FeMn2O6 in P-31m, #162 by r2SCAN+U+rVV10 -> volume 10 Å3/atom
Bi2Mn2Eu in P-3m1, #164 by HSE06 (remark: not the ground state) -> E_form -0.5 eV per atom
CdSbP in C2, #5 by r2SCAN and r2SCAN+rVV10 -> ion-clamped dielectric constant 15.7, ε_ion 5.72, refractive index (RI) 3.96, birefringence magnitude 0.813, reflectivity below the band gap 0.356, electronic polarizability αe 15.6 Å³ per formula unit
SrBi2SnO6 in R3 by r2SCAN -> Froehlich coupling parameter of the electron polaron 3.30, electron polaron stabilization energy 180 meV, conduction-band polaron mass 3.0 m_e, average energy of the polar longitudinal-optic modes 52 meV
CdK2RbCsAs2 in R3m, #160 by r2SCAN -> conduction-band effective mass 0.28 m_e
1T-titanium disulfide in P-3m1, #164 by r2SCAN with spin–orbit coupling (remark: The undoped crystal's own electrons and holes change the coefficient by 10 μV/K or more up to 10¹⁹ per cm³ at 300 K, up to 10²⁰ at 600 K and up to 10²⁰ at 900 K, and the second set's often at heavier doping and lower temperature too. Those values hang on the gap, and on giving electrons and holes the same relaxation time. r2SCAN usually makes a gap too narrow. HSE06 gives these bands a gap of 0.57 eV) -> Seebeck coefficient Sa of the undoped material at 300 K 109 μV K⁻¹, Seebeck coefficient Sa of the undoped material at 600 K 55 μV K⁻¹, Seebeck coefficient Sa of the undoped material at 900 K 31 μV K⁻¹, Seebeck coefficient along c at zero doping and T = 300 K -143 μV K⁻¹, Seebeck coefficient along c at zero doping and T = 600 K 140 μV K⁻¹, Seebeck coefficient along c at zero doping and T = 900 K 166 μV K⁻¹
SnPtBa in P2_13, #198 by PBEsol with spin–orbit coupling -> high-energy cut-off of the phonon spectrum 25 meV
IrAc2K2O7 in R-3c, #167 by r2SCAN -> electron DOS effective mass 9.3 m_e, effective conduction band density of states (300 K) 7.1e+20 cm^-3, gap to the next-higher conduction band in the same spin channel 0.00 eV, mh 4.0 m_e, hole density-of-states effective mass 3.3 m_e, valence band effective density of states Nv at 300 K 1.5e+20 cm^-3
AlCuAg2S4 in I-4, #82 by r2SCAN -> free-carrier plasma frequency 2.49 eV, root-mean-square Fermi velocity 2.29 ×10⁵ m/s, bulk resistivity × electron mean free path 21.1 ×10⁻¹⁶ Ω m², minimum plasma frequency 2.39 eV, highest plasma frequency ωp in any direction 2.54 eV, ρλ along the most favorable axis 19.6 ×10⁻¹⁶ Ω m²
Au2Mg3Sr in P6/mmm, #191 by r2SCAN -> PDOS(EF) of strontium 4d orbitals per eV per atom of Sr 0.74, PDOS(EF) of gold 5d orbitals per eV per atom of Au 0.043
Bi2Hf in Pnnm, #58 by r2SCAN+rVV10 -> N(EF) 0.22 per eV per atom
Ir3Hf2Sc in P4/mmm, #123 by PBEsol -> (ρλ)_c 7.268 10⁻¹⁶ Ω m²
La2Co2Cu in Immm by r2SCAN -> dNN(Co–Co) 2.40 Å, minimum Co–Cu interatomic distance 2.58 Å, minimum La–Cu interatomic distance 2.96 Å
NaMg3H2As3O12 in C2/c, #15 by r2SCAN -> volume 11 Å3/atom
ordered Cd0.5Zn0.5S0.5Se0.5 in P-4m2, #115, in the unit cell of MgZnSSe by r2SCAN -> calculated minimum direct energy gap 1.702 eV [observed: Cd0.5Zn0.5S0.5Se0.5 (wurtzite, P63mc): band gap 2.43 eV (film, 300 K, optical transmission)]
magnesium orthostannate in C2/m, #12, uniaxial strain ∥ [100]: +0.75% by LDA -> calculated energy band gap 2.3 eV
Al4Sb3As in P-43m, Sb on Al's site, in the growth that favours it most by r2SCAN+rVV10 with HSE06 band edges (remark: further charges may be stable) -> formation energy in the +2 charge state with the Fermi level at the valence band maximum 0.36 eV, formation energy in the +1 charge state with the Fermi level at the valence band maximum 0.78 eV, formation energy in the 0 charge state with the Fermi level at the valence band maximum 1.64 eV
Sc2NiSe5 in Cm, #8 by r2SCAN+rVV10 -> E_form -1.3 eV per atom
CaPb2Te3 in C2/m by HSE06 -> energy relative to the Immm ordering 4.140 meV atom⁻¹
MgZnIn2 in P4/mmm by r2SCAN -> N(EF) 0.34 per eV per atom
AuAl2 on an AlGaN2 (0001) substrate by r2SCAN with HSE06 band edges (remark: this method failed its lab check) -> Schottky barrier to the conduction band 0.97 eV, Schottky barrier to the valence band 3.22 eV
AgZnCl3 in C2/c by r2SCAN+rVV10 -> Ag 4d electron count per atom (filled states) 9.9, occupied Ag 4d band centre relative to the VBM -1.64 eV, Zn 3d electron count per atom (filled states) 10, occupied Zn 3d band centre relative to the VBM -6.25 eV, Cl 3p electron count per atom (filled states) 5.6, occupied Cl 3p band centre relative to the VBM -2.96 eV
ordered Ba0.5Sr0.5Fe2O4 in P-31m, #162 by r2SCAN+U -> hole effective mass mh* in the (001) plane 6.7 m_e, mh* along c 3.0 m_e
YLa3O6 in Ia-3, #206, neutral oxygen vacancy (VO), oxygen chemical potential at its upper limit by r2SCAN -> formation energy E_f 6.5 eV
NiSbAs in Pmn2_1, #31 by r2SCAN -> C11 162 GPa, C12 103 GPa, C13 50.2 GPa, C22 147 GPa, C23 65.4 GPa, C33 234 GPa
SnCa2SrSe4 in P2/m, #10 by r2SCAN+rVV10 -> minimum Ca–Se interatomic distance 2.96 Å, minimum Sn–Se interatomic distance 3.05 Å, minimum Sr–Se interatomic distance 3.07 Å
Bi2AuBa4 in R-3m, #166 by r2SCAN+rVV10 -> calculated energy band gap 0.0 eV
Ba3Ge2Te6 in I4/mmm, #139 by HSE06 -> calculated band gap including spin-orbit coupling 0.00 eV
tribarium silicate in P-43m, #215 by r2SCAN (remark: has imaginary modes) -> most imaginary phonon frequency -56 cm-1, max. phonon frequency 915 cm-1, highest long-wavelength LO phonon frequency ωLO 914 cm-1
RhZrMg in Pnma, #62 by r2SCAN -> free-carrier plasma frequency 3.68 eV, root-mean-square Fermi velocity 4.01 ×10⁵ m/s, bulk resistivity × electron mean free path 15.1 ×10⁻¹⁶ Ω m², minimum plasma frequency 3.17 eV, highest plasma frequency ωp in any direction 3.97 eV, ρλ along the most favorable axis 13.3 ×10⁻¹⁶ Ω m²
Zr6NbAu5 in Cmmm by r2SCAN -> volume-specific absorption cross-section σ_abs/V of a small sphere in H₂O (400–700 nm) 20 μm²/μm³, volume-specific absorption cross-section σ_abs/V of a small sphere in H₂O (700–1350 nm) 5.0 μm²/μm³
Ga2AlSb3 in I-4m2, pair: Al Ga by a learned potential -> lowest two-atom swap energy from a machine-learned potential (MLIP-relaxed cells, no DFT relaxation) 0.00 eV, E(lowest other ordering) − E(crystal) from an ML potential (ML-relaxed cells without DFT relaxation, smallest cells only unless clearly negative in another) -1 meV atom⁻¹